## zinc selenide (ZnSe), +0.75% biaxial strain in the (001) plane
PBEsol results
direction-averaged lattice contribution to the thermal conductivity at 300 K: 18.54 W/(m·K)
phonon thermal conductivity κph in the plane normal to c at 300 K: 18.87 W/(m·K)
κL along the c axis at 300 K: 17.88 W/(m·K)
κl,avg (300 K, no isotope scattering): 19.51 W/(m·K)
expt.: unstrained ZnSe (F-43m): thermal conductivity = 19 W/(m K) (300 K), thermal conductivity = 18 W/(m K) (polycrystal, CVD); unstrained ZnSe (cubic, F-43m): thermal conductivity = 18 W/(m K) (single crystal)

## sodium lithium hydride (Na3LiH4) (Pm-3m)
PBEsol results
remark: doubtful: the cell and its end members may not have kept one structure
enthalpy of mixing ΔH_mix from the Fm-3m end members LiH and NaH: 42.59 meV/atom

## copper cadmium arsenide (CuCd4As3) (P-6m2)
PET-OMAD-S (machine-learned potential) results
ΔEf: 0.16 eV per atom

## potassium chromium tin oxide (KCrSn2O6) (P2/m)
r2SCAN+U results
remark: the magnetic order is undecided
maximum local moment m_max: 2.48 μ_B
magnetisation μ0M: 0.00 T
energy of the lowest non-ferromagnetic order relative to the ferromagnetic state: 0.0 meV per magnetic atom

## Tl2LuCl5 (P21/m)
HSE06 results
calculated smallest direct band-gap energy Eg,dir: 4.72 eV

## HfTeHF (Pmmm)
HSE06 results
calculated band-gap energy: 0.00 eV

## Nb2SiTe4 (P21/c)
r²SCAN results
ΔEf: -0.56 eV per atom

## HgCdSeTe (P3m1)
PBEsol results
elastic constant C44: 11.37 GPa
VRH Poisson's ratio: 0.365
longitudinal sound velocity vl (polycrystalline): 3.044 km/s
vt (polycrystal): 1.405 km/s
Debye temperature ΘD from the average sound velocity: 149.2 K

## Au-Bi-Pb compound Au4BiPb (F-43m)
r²SCAN results
near-Fermi-level density of states (DOS, window half-width ≈ 0.4 eV): 0.306 states/eV per atom
enthalpy of mixing ΔH_mix from the Fd-3m end members Au2Pb and Au2Bi: -8.023 meV/atom

## NaMnPd2O6 (C2/m)
r2SCAN+U results
calculated smallest direct band-gap energy Eg,dir: 1.16 eV

## Zr4W3 (P6/mmm)
PBE results
crystallographic density Dx: 10.94 g/cc
ΔE vs. competing phases: 94 meV/atom
cohesive energy of the solid: 7.14 eV per atom
total density of states (TDOS) at EF: 0.96 per eV per atom

## lonsdaleite silicon, -3% biaxial strain in the (10-10) plane
GFN1-xTB (tight binding) results
total energy per atom referenced to zero strain: 22.54 meV/atom
mean in-plane stress σ∥ (positive = tensile): -5.603 GPa

## Te3O8 (C2)
r²SCAN results
ΔEf: -0.95 eV per atom

## Lu5Hg2N5 (I4/mmm)
r2SCAN+rVV10 results
optical transmission window width above the lowest-energy plasmon: 0.01 eV
spectral bandwidth of optical hyperbolicity: 0.29 eV
chroma C*: 1
L* colour parameter: 66
a* value: 0.00
b*: 1

## AlBPSb (P3m1)
MACE-MPA-0 (machine-learned potential) results
ΔEf: -0.08 eV per atom

## CsCl-type AgLi
PBEsol results
crystallographic density Dx: 6.340 g/cc
avg. NN distance rNN: 2.693 Å
lattice parameter along the a axis: 3.110 Å
average distance from the Ag site to its 8 nearest neighbors: 2.693 Å
expt.: density = 5.99 g/cm³ (CsCl type), a = 3.168 Å (X-ray diffraction)

## NiAs-type CuSn (P63/mmc)
PBE results
volume per atom: 19.4 A^3/atom
expt.: volume = 19.33 Å³/atom (diffraction)

## uranium osmium phosphide (UOs2P2) (I4/mmm)
r²SCAN results
maximum local moment m_max: 2.11 μ_B
magnetisation μ0M: 0.00 T
absolute spin polarisation at the Fermi level: 0.0 %
energy of the lowest non-ferromagnetic order relative to the ferromagnetic state: -112 meV per magnetic atom

## Eu2BeZnSi2 (Pmmn)
r²SCAN results
maximum local moment m_max: 6.75 μ_B
magnetisation μ0M: 1.31 T
absolute spin polarisation at the Fermi level: 92 %
energy of the lowest non-ferromagnetic order relative to the ferromagnetic state: 32 meV per magnetic atom

## CuSbF7 (Imma)
r²SCAN results
calculated smallest direct band-gap energy Eg,dir: 1.54 eV

## CrPCl, isolated sheet, two layers, turned 180°, P over P
LDA results
max. atomic spin moment ms: 2.162 μ_B

## Ti3O4F4 (Pm)
r²SCAN results
volume per atom: 13.3 A^3/atom

## mercury cadmium sulfide (HgCdS2) (P3m1)
PET-MAD-S 1.6 (machine-learned potential) results
elastic constant C44: 10.98 GPa
VRH Poisson's ratio: 0.390
longitudinal sound velocity vl (polycrystalline): 3.528 km/s
vt (polycrystal): 1.499 km/s
Debye temperature ΘD from the average sound velocity: 170.8 K

## MnNiBe2 (Fm-3m)
r²SCAN results
maximum local moment m_max: 3.15 μ_B
magnetisation μ0M: 1.01 T
absolute spin polarisation at the Fermi level: 50 %
energy of the lowest non-ferromagnetic order relative to the ferromagnetic state: 99 meV per magnetic atom